DFT results

In the lab, Cs (Im-3m) shows a cohesive energy of 0.81 eV per atom (with the zero-point energy taken out). In the lab, Cs (bcc, Im-3m) shows a density of 1.91 g/cm³. At the r²SCAN level, fcc Cs shows a distance to the convex hull of 0.0 meV atom⁻¹, a cohesive energy of the solid of 0.68 eV/atom and a calculated density of 1.77 g/cm^3.